DFT results

r2SCAN+U gives Sr₂CrWO₆ (#139) an average volume of strontium atoms by Bader partitioning of 15.7 Å³, an average volume of chromium atoms by Bader partitioning of 7.3 Å³, an average volume of tungsten atoms by Bader partitioning of 9.3 Å³ and an average volume of oxygen atoms by Bader partitioning of 12.3 Å³.
r2SCAN with HSE06 band edges predicts that a Li-for-Ca substitution (Li_Ca) in SrCaO₂ (#141) has an emission FWHM at room temperature for electron capture in charge state 0 of 0.55 eV.
r2SCAN+rVV10 predicts that calciotantite (CaTa₄O₁₁) has a static dielectric constant ε0 of 36. When it is measured, the static permittivity is 30 (in the basal plane, LCR meter).
DFT-r2SCAN predicts that Sr₂AuSi (#38) has a position of the reflectivity dip of 470 nm and a reflectance at the local minimum of the reflection spectrum of 28 %.
r2SCAN+rVV10 shifted to the HSE06 gap gives Tl₄Pm₃ErS₈ (#166) a long-wavelength refractive index of 2.59, a high-frequency dielectric constant ε∞ of 6.69, a refractive index n (λ = 589 nm) of 2.77, a long-wavelength Δn of 0.051, a birefringence (λ = 589 nm) of 0.066 and an absorption threshold for vertical transitions at α = 1 μm⁻¹ of 3.02 eV.
DFT-r2SCAN gives InGaSb2 (P4/nmm) an average volume per atom of 26 Å^3/atom.
r2SCAN+rVV10 gives amorphous Zr₀.₅₆Hf₀.₂₃La₀.₁₃Si₀.₀₈O₁.₉₃₅ (remark: a learned potential made the glass) a harmonic heat capacity at 500 K of 0.455 kJ/(kg K) and a harmonic heat capacity at 600 K of 0.470 kJ/(kg K).
r2SCAN+rVV10 predicts that Tl₂MnV₂Te₆ (#12) has a N(EF) with SOC of 0.41 per eV per atom.
DFT-r2SCAN gives Ca4AgZn3 (R-3m) a DOS at EF of 0.53 per eV per atom.
r2SCAN+rVV10 predicts that amorphous Zr₀.₇₆Ba₀.₁₇Ti₀.₀₇O₁.₈₃ (remark: a learned potential made the glass) has a harmonic heat capacity at 500 K of 0.508 kJ/(kg K) and a harmonic heat capacity at 600 K of 0.524 kJ/(kg K).
DFT-PBEsol predicts that Ti2CrIr2NiGa2 (P-4m2) has an a-axis lattice constant of 4.237 Å, a c-axis length of 5.992 Å, a density ρ of 11.28 g/cc and an average nearest-neighbor distance of 2.587 Å.
DFT-PBEsol predicts that LuYTl₂Te₃S (#6) has a ΔHf of -1.1 eV/atom.
DFT-r2SCAN predicts that Ti₃Sn (#139) has an optical absorption per unit volume of a small spherical particle in water between 400 and 700 nm of 15 μm²/μm³ and an optical absorption per unit volume of a small spherical particle in water between 700 and 1350 nm of 4.3 μm²/μm³.
DFT-r2SCAN gives LaCoRuSi₂ (#119) a per-atom electron population of the occupied La(5d) states of 2.2, a La 5d-band center vs. EF (occupied states) of -2.91 eV, a per-atom electron population of the occupied La(4f) states of 0.2, a La 4f-band center vs. EF (occupied states) of -2.07 eV, a per-atom electron population of the occupied Co(3d) states of 8.0 and a Co 3d-band center vs. EF (occupied states) of -1.80 eV.
DFT-r2SCAN gives MnSc₂S₄ (#12) an energy above the hull (EAH) of 35 meV per atom, a cohesive energy of the solid of 5.17 eV/atom and a density ρ of 3.20 g/cc. Experiment gives MnSc2S4 (spinel, Fd-3m) a density of 3.03 g/cm³.
r2SCAN+rVV10 predicts that MoO(AsF₆)F₃ (#14) has an energy above the hull (EAH) of 0.0 meV per atom, a cohesive energy of the solid of 4.11 eV/atom and a density ρ of 3.71 g/cc.
PET-OMAD-S (machine-learned potential) predicts that dicobalt nitride (#58) (biaxially strained by +2.4% in the (001) plane) has a lowest optical-branch frequency at the BZ center (negative for an imaginary mode) of 154.8 cm^-1.
DFT-HSE06 gives UTi2O6 (C2/m) a computed bandgap of 2.2 eV.
mBEEF gives magnesium fluorotitanate (#12) (remark: doubtful) an average volume per atom of 14 Å^3/atom.
PET-MAD-S 1.6 (machine-learned potential) predicts that Cs₃RbK₂As₂ (#156) has a shear modulus (VRH average) of 5.78 GPa, a Young's modulus (Voigt–Reuss–Hill average) of 14.95 GPa, an elastic stiffness coefficient c11 of 19.44 GPa, an elastic stiffness coefficient c12 of 9.92 GPa, an elastic stiffness coefficient c13 of 7.14 GPa and an elastic stiffness coefficient c33 of 21.37 GPa.
DFT-HSE06 predicts that Na3CrCl6 (P-31c) has a high-frequency dielectric constant ε∞ of 2.67, a refractive index of 1.63, a n_max − n_min of 0.017, a normal-incidence reflectivity from ε∞ of 0.058 and an electronic polarisability of 20.6 Å³ per formula unit.
DFT-r2SCAN gives BaCa₂MgSi₂O₈ (#147) a ΔHf of -3.3 eV/atom.
r2SCAN with HSE06 band edges predicts that a Mg-for-La substitution (Mg_La) in La₃CoWO₆S₃ (#176) (at the chemical potential limit most favorable to the defect) (remark: further charges may be stable) has a formation energy at the VBM for charge state +1 of 2.33 eV, a formation energy at the VBM for charge state 0 of 1.87 eV and a formation energy at the VBM for charge state -1 of 2.47 eV.
DFT-r2SCAN predicts that Zr₂TcIr (#225) has an average volume per atom of 18 Å^3/atom.
DFT-r2SCAN gives Ni₅SnAs₂ (#71) a ΔHf of -0.2 eV/atom.
DFT-r2SCAN predicts that Ca4Bi2O9 (R-3c) has a shear modulus of 35 GPa and an elastic modulus of 92 GPa.
DFT-r2SCAN predicts that LaNiB₄ (#139) has a lanthanum 5d density of states at the Fermi energy per eV per lanthanum atom of 0.54, a lanthanum 4f density of states at the Fermi energy per eV per lanthanum atom of 0.086, a nickel 3d density of states at the Fermi energy per eV per nickel atom of 0.83 and a boron 2p density of states at the Fermi energy per eV per boron atom of 0.19.
r2SCAN+rVV10 gives CsPbYBr₆ (#149) an electric field gradient Vzz at Y of -1.07 ×10²¹ V/m², an EFG asymmetry parameter η at the Y site of 0.00, an electric field gradient Vzz at Br of -9.41 ×10²¹ V/m², an EFG asymmetry parameter η at the Br site of 0.52, an absolute value of the nuclear quadrupole coupling constant of bromine of 70.2 MHz and a highest nuclear quadrupole resonance frequency of bromine of 36.6 MHz.
SOGGA predicts that LiAg₃Cl₄ (#121) has an average volume per atom of 24 Å^3/atom.
sX-LDA gives KVSe₂O₈ (#12) a total magnetic moment per atom of 0.2 Bohr magnetons per atom.
r2SCAN+D3(BJ) gives a Ba-for-La substitution (Ba_La) in LaPd₂Au (#51) (sublattice concentration 1/8) a DOS within ~0.4 eV of EF of 0.346 states/eV per atom.
DFT-r2SCAN predicts that RbK₃Mg₂Sb₂ (#99) has a B0 of 11 GPa.